Ca2Rh2Zn15 (R-3m)
functional: r2SCAN
calcium electric field gradient (Vzz): -0.86 ×10²¹ V/m²
Ca quadrupolar asymmetry parameter ηQ: 0.00
magnitude of the Ca quadrupole coupling constant: 0.853 MHz
position of the highest-frequency peak in the calcium NQR spectrum: 0.183 MHz

La3MgZn4 (R-3m)
functional: r2SCAN
magnesium electric field gradient (Vzz): 0.62 ×10²¹ V/m²
Mg quadrupolar asymmetry parameter ηQ: 0.00
magnitude of the Mg quadrupole coupling constant: 2.97 MHz
position of the highest-frequency peak in the magnesium NQR spectrum: 0.890 MHz

H2LiO4P (Pna21)
functional: r2SCAN
lithium electric field gradient (Vzz): 0.087 ×10²¹ V/m²
Li quadrupolar asymmetry parameter ηQ: 0.37
magnitude of the Li quadrupole coupling constant: 0.084 MHz
position of the highest-frequency peak in the lithium NQR spectrum: 0.043 MHz
phosphorus electric field gradient (Vzz): -4.79 ×10²¹ V/m²
P quadrupolar asymmetry parameter ηQ: 0.74
measured: field gradient asymmetry 0.37 (for Li, by nuclear magnetic resonance, on a single crystal), quadrupole coupling 0.071 MHz (for Li, for ⁷Li, by nuclear magnetic resonance, on a single crystal)

Bi2CaSn2 (R-3m)
functional: r2SCAN+rVV10
bismuth electric field gradient (Vzz): -11.3 ×10²¹ V/m²
Bi quadrupolar asymmetry parameter ηQ: 0.00
magnitude of the Bi quadrupole coupling constant: 116 MHz
position of the highest-frequency peak in the bismuth NQR spectrum: 19.3 MHz